We ran DFT-r2SCAN on monoclinic BCa2N (space group P2_1/c) and found that its calculated energy band gap is 0.00 eV.
We ran DFT-HSE06 on monoclinic Ag2O12Te3Ti (space group C2/m) and found that its calculated energy band gap is 2.50 eV.
When monoclinic BaCd2O4Rb2 (space group C2/m) (using the Cs2BaCd2O4 cell parameters) is calculated with DD-RSH-CAM, the calculated energy band gap is 4.09 eV.
When cubic PtRhV6 (space group Pm-3) is calculated with DFT-r2SCAN, the calculated energy band gap is 0.00 eV.
We ran DFT-HSE06 on tetragonal La2Pd4RhSb3 (space group P-4m2) and found that its calculated energy band gap is 0.00 eV.
When CaYZnAl (space group F-43m) is calculated with DFT-r2SCAN, the calculated energy band gap is 0.00 eV.
When rhombohedral Au2LiZn4 (space group R-3m) is calculated with DFT-HSE06, the calculated energy band gap is 0.00 eV.
We ran DFT-HSE06 on trigonal CdIn2Pt9 (space group P-3m1) and found that its calculated energy band gap is 0.00 eV.
We ran DFT-r2SCAN on cubic AgCuHfZn (space group F-43m) and found that its calculated energy band gap is 0.00 eV.
In experiments on Ba3V2O8 (R-3m), the band gap is 3.57 eV (powder, UV-vis diffuse reflectance). We ran vdW-DF2 on Ba3V2O8 (space group R-3m) and found that its calculated energy band gap is 3.51 eV.
When monoclinic Na4PdPtSe4 (space group Cm) is calculated with GAM, the calculated energy band gap is 0.66 eV.
We ran DFT-HSE06 on BaP4Te2 (space group Pnma) and found that its calculated energy band gap is 1.70 eV.
When Cs4Cl3F (space group Cmmm) is calculated with DFT-HSE06, the calculated energy band gap is 6.14 eV.
We ran DFT-HSE06 on monoclinic lead scandium antimonate (space group C2/c) and found that its calculated energy band gap is 3.88 eV.
When trigonal H12Ir2Ra3 (space group P-3m1) is calculated with DFT-HSE06, the calculated energy band gap is 4.28 eV.
We ran DFT-HSE06 on trigonal HSi (space group P-3m1) and found that its calculated energy band gap is 2.74 eV.
When orthorhombic CoV5 (space group Cmmm) is calculated with DFT-HSE06, the calculated energy band gap is 0.00 eV.
When Li2MnHfO4 (space group I-4m2) is calculated with r²SCAN+U, the calculated energy band gap is 2.46 eV.
When monoclinic Mo5Ta (space group P2/m) (-1% strain applied along the [100] axis) is calculated with WC, the calculated energy band gap is 0.00 eV.
When monoclinic AlAs8Ga4In3 (space group Pm) is calculated with DFT-HSE06, the calculated energy band gap is 0.71 eV.
We ran HISS+SOC on the monoclinic Ge2MoSi4Ta2(001) surface (space group C2) (film 19.8 angstroms in thickness) and found that its calculated energy band gap is 0.00 eV.
We ran DFT (LDA) on orthorhombic Fe2IrZn (space group Cmmm) (↑↑ spin arrangement) and found that its calculated energy band gap is 0.00 eV.
We ran DFT-r2SCAN on cubic MoVW2 (space group Fm-3m) and found that its calculated energy band gap is 0.00 eV.
When Na2GeTeO6 (space group R3) is calculated with DFT-HSE06, the calculated energy band gap is 5.04 eV.